First-principles data

compound, space group, system, experimental value, functional, result
face-centered cubic Au, -, P = 6 GPa, "Au (Fm-3m) at ambient pressure: linear thermal expansion coefficient 14.3 10⁻⁶/K (298 K), Grüneisen parameter 3, standard entropy 47.4 J/(mol K) (298.15 K, evaluated compilation); Au (fcc, Fm-3m) at ambient pressure: heat capacity 25.6 J/(mol K)", GGA-PBE, direction-averaged CLTE at room temperature 13.83 ×10⁻⁶ K⁻¹; macroscopic Grüneisen parameter at room temperature 3.056; C_p at room temperature 25.63 J/(mol K); entropy S at T = 298.15 K 47.98 J/(mol K)
Ga2PN, P3m1, -, -, GGA-PBEsol, entropy S at T = 298.15 K 91.52 J/(mol K)
perovskite KMgF3, Pm-3m, -, "Grüneisen parameter 1.83 (thermodynamic, from αK_T/ρC_V)", PET-OMAD-S (machine-learned potential), direction-averaged CLTE at room temperature 18.66 ×10⁻⁶ K⁻¹; macroscopic Grüneisen parameter at room temperature 1.432; C_p at room temperature 110.80 J/(mol K); entropy S at T = 298.15 K 125.35 J/(mol K)
KInI2, R-3m, element: K, -, "PBEsol, harmonic", "ratio of upper to lower edge frequency of the lowest phonon band gap (PBEsol, 1 if no gap) 1; PBEsol zero-point energy 11.6 meV atom⁻¹; PBEsol vibrational entropy S_vib at 298 K 231.6 J/(mol K); PBEsol harmonic phonon heat capacity C_V at 298 K 98.8 J/(mol K); normalized first moment of the K partial phonon DOS (PBEsol) 97 cm-1; one-dimensional root mean square displacement of potassium atoms at 298 K (PBEsol) 0.200 Å"
bcc Ba, -, -, "linear thermal expansion coefficient 20.6 10⁻⁶/K (298 K, CRC Handbook value), Grüneisen parameter 0.9 (298 K, approximate), heat capacity 28.2 J/(mol K) (298 K), standard entropy 62.5 J/(mol K) (298.15 K)", PET-OMAD-S (machine-learned potential), direction-averaged CLTE at room temperature 33.76 ×10⁻⁶ K⁻¹; macroscopic Grüneisen parameter at room temperature 0.985; C_p at room temperature 25.55 J/(mol K); entropy S at T = 298.15 K 62.65 J/(mol K)
AlB2-type LuB2, -, -, -, GGA-PBEsol, lowest Γ-point phonon frequency excluding acoustic modes (imaginary reported as negative) 362.4 cm-1; direction-averaged CLTE at room temperature 6.029 ×10⁻⁶ K⁻¹; in-plane (⊥ c) coefficient of linear thermal expansion at room temperature 5.077 ×10⁻⁶ K⁻¹; c-axis coefficient of thermal expansion (CTE) at room temperature 7.934 ×10⁻⁶ K⁻¹; macroscopic Grüneisen parameter at room temperature 1.261; C_p at room temperature 53.40 J/(mol K)
SnGe3O8, Immm, -, -, GGA-PBEsol, direction-averaged CLTE at room temperature 5.735 ×10⁻⁶ K⁻¹; macroscopic Grüneisen parameter at room temperature 1.220; C_p at room temperature 216.0 J/(mol K); entropy S at T = 298.15 K 187.7 J/(mol K)
MgCuAs, P4/nmm, -, -, "r2SCAN, harmonic", "harmonic vibrational entropy at 298 K from r2SCAN 106.2 J/(mol K); lowest cell-doubling phonon frequency (r2SCAN, negative if imaginary) 48 cm-1; maximum Γ-point phonon frequency ω_max (r²SCAN, no non-analytic term correction) 258 cm-1; mode-averaged phonon frequency ω_avg from the r2SCAN meta-GGA 155 cm-1; r2SCAN zero-point vibrational energy 28.9 meV atom⁻¹; r²SCAN minimum phonon frequency (negative if imaginary, otherwise set to 0) 0 cm-1"